Crystal; Symmetry; Case; Theory; Remark; Result; observed
As4CdGeIn2; I-42m; -; M08-HX; -; calculated E_g 2.74 eV; -
MgH2(100)/AgScO2(01-12); -; -; r2SCAN+rVV10; -; "work per unit area to separate the interface into two free surfaces 1.03 J m-2; shortest nearest-neighbour distance across the interface 1.76 Å; interface dipole potential 0.641 eV"; -
LaMg2Sb2; Cmcm; -; r2SCAN+rVV10; -; Fermi-level DOS including spin-orbit effects 0.29 per eV per atom; -
Ni2Se6Ta; C2/m; -; r2SCAN+rVV10; -; "electric field gradient (EFG) V_zz at nickel nuclei 1.98 ×10²¹ V/m²; EFG asymmetry (Ni) 0.46; magnitude of C_Q(Ni) 7.77 MHz; maximum nickel nuclear quadrupole resonance (NQR) frequency 4.02 MHz; electric field gradient (EFG) V_zz at tantalum nuclei 12.7 ×10²¹ V/m²; EFG asymmetry (Ta) 0.73"; -
wurtzite beryllium oxide; -; vacancy-hydrogen pair (V_O–H_i); r2SCAN; -; "metastable acceptor ionization energy (0/−) 6.08 eV; metastable ε(−/2−) − E_v 7.82 eV; metastable ε(2−/3−) − E_v 7.49 eV"; -
Co2O6Pa; P-31m; -; HSE06; -; largest absolute integrated magnetization in any Co atomic sphere 0.98 μB; -
amorphous Mo42Cu36Al22; -; -; r2SCAN; "a learned potential made the glass; the alloy has partly unmixed; not converged"; thermopower S at T = 300 K 1.0 uV/K; -
O8Re2Yb; P-3m1; -; r2SCAN+rVV10 shifted to the HSE06 gap; -; "n(0) 2.69; high-frequency relative permittivity 7.26; n at 589 nm 0.62; long-wavelength birefringence 0.430; double refraction for 589 nm light 1.246; photon energy hν at the 1 per micron onset of direct absorption 1.10 eV"; -
GaO2V(01-15) surface; R-3m; terminated by half a plane of Ga, with O beneath; r2SCAN; -; surface energy σ 1.09 J m-2; -
Fe4MnNiPd2; P4/mmm; +1.2% uniaxial strain along [100]; PBEsol; -; "R(589 nm) 63.92 %; n at 589 nm 2.989; k at 589 nm 4.151; n at 193 nm 1.056; k at 193 nm 1.905"; -
Na4GaBr5; C2/m; -; r2SCAN+rVV10; -; "E above hull 50 meV/atom; atomization energy per atom 3.02 eV/atom; crystallographic density D_x 3.50 g/cm³"; -
Al3CuSc3; Imm2; -; r2SCAN; -; "⟨q_Bader⟩(Sc) 1.36 e; ⟨q_Bader⟩(Cu) -1.81 e; ⟨q_Bader⟩(Al) -0.76 e"; -
Ba2PtIn7; P-4m2; -; r2SCAN; -; "lightness (L*) 81; a* (CIELAB colour) 1; b* 1; C* 1"; -
RbS2Tm; R-3m; -; r2SCAN+rVV10; -; volume per atom 26.0 Å³/atom; volume = 26.64 Å³/atom (293 K, diffraction)
Hf2MnW3; R-3m; -; r2SCAN; -; lowest zone-centre optic mode frequency (negative when imaginary) 114.8 cm⁻¹; -
Bi2SSeTe; P2/m; -; LDA; -; lowest zone-centre optic mode frequency (negative when imaginary) 42.88 cm⁻¹; -
AsCu3O6Zn2; R-3c; -; r2SCAN; -; "shear modulus μ 55 GPa; elastic modulus (E) 147 GPa"; -
F6LiNa2Ti; P21/c; -; r2SCAN+U; -; "electron DOS effective mass 21 m_e; conduction-band effective DOS at 300 K 2.5e+21 cm⁻³; energy offset of the next same-spin conduction band 0.00 eV; energy of the opposite-spin conduction band minimum above the CBM 0.65 eV; valence-band density-of-states effective mass 19 m_e; effective density of states in the valence band at 300 K 2.1e+21 cm⁻³"; -
Ag3PoF7; Cm; -; r2SCAN; -; "m_e* along a 1.2 m_e; b-axis electron effective mass 1.3 m_e"; -
LiNbO3-type magnesium metastannate; -; oxygen interstitial (O_i); r2SCAN with HSE06 band edges; -; "ε(2+/+) − E_v 0.73 eV; E_c − ε(2+/+) 3.41 eV; ε(+/0) − E_v 1.29 eV; donor ionization energy (+/0) 2.85 eV; ε(0/2−) − E_v 3.46 eV; E_c − ε(0/2−) 0.69 eV"; -
AgBeCsF4; P21/m; -; r2SCAN shifted to the HSE06 gap; -; "photon energy hν at the 1 per micron onset of direct absorption 5.52 eV; calculated absorption edge offset above E_g 0.85 eV; photon energy hν at the 10 per micron onset of direct absorption 7.52 eV; α_direct at λ = 589 nm 0.00 per μm; theoretical maximum power conversion efficiency of a 0.5 μm thick solar cell from direct absorption 0.0 %"; -
O3PRb3S; R3c; -; r2SCAN; -; "electric field gradient (EFG) V_zz at rubidium nuclei -5.50 ×10²¹ V/m²; EFG asymmetry (Rb) 0.94; magnitude of C_Q(Rb) 17.7 MHz; maximum rubidium nuclear quadrupole resonance (NQR) frequency 10.1 MHz; electric field gradient (EFG) V_zz at phosphorus nuclei 3.79 ×10²¹ V/m²; EFG asymmetry (P) 0.00"; -
non-crystalline SiCN (atomic ratio Si:C:N = 31:51:18, 2.903 g/cm3); -; -; r2SCAN+rVV10; a learned potential made the glass; "harmonic specific heat at 100 K 0.142 J/g·K; harmonic specific heat at 150 K 0.298 J/g·K; harmonic specific heat at 200 K 0.454 J/g·K; harmonic specific heat at 250 K 0.597 J/g·K; harmonic specific heat at 300 K 0.722 J/g·K; harmonic specific heat at 400 K 0.917 J/g·K"; -
Be2GeLa2O7; P-421m; -; HSE06; -; calculated E_g 5.95 eV; -
BaF2(110) with a ZnTe(110) overlayer; -; -; r2SCAN+rVV10 with HSE06 band edges; -; "ΔE_v (ZnTe relative to BaF2) 4.65 eV; ΔE_c (ZnTe relative to BaF2) -2.15 eV"; -
Hg3MgS4; P-43m; sulfur interstitial (S_i); HSE06; further charges may be stable; "ε(4+/2+) − E_v 0.29 eV; E_c − ε(4+/2+) 1.08 eV; ε(2+/0) − E_v 0.78 eV; E_c − ε(2+/0) 0.59 eV"; -
K2BaMnV2O8; P-3m1; neutral V vacancy, 28-atom cell; PBEsol+DMFT; -; "highest long-lived on-site d-electron moment in the paramagnetic (PM) phase 3.780 μB; maximum equal-time d-shell moment 3.892 μB"; -
AlCaPd; Pnma; -; r2SCAN; -; density of states at the Fermi level 0.42 per eV per atom; -
CrSnO4; P21/c; at 300 K; r2SCAN+U; -; "median phonon MFP for thermal transport 62 nm; median group velocity of heat-carrying phonons 3.8 km/s; thermal-conductivity-weighted median phonon lifetime 14 ps"; -
N2RaZr; P4/nmm; -; r2SCAN; -; "electron DOS effective mass 1.0 m_e; conduction-band effective DOS at 300 K 2.7e+19 cm⁻³; energy difference between the first and second conduction bands 0.40 eV; hole mass 0.82 m_e; valence-band density-of-states effective mass 1.9 m_e; effective density of states in the valence band at 300 K 6.6e+19 cm⁻³"; -
Y2CoIrAl; Imm2; -; r2SCAN; -; net spin moment 0.20 μB/atom; -
C5H3ClN6Pd; C2/c; -; r2SCAN+rVV10; -; "NN C–H separation 1.08 Å; NN C–N separation 1.32 Å; first-neighbor distance r(N–N) 1.32 Å; NN Pd–N separation 2.01 Å; NN Pd–Cl separation 2.29 Å"; -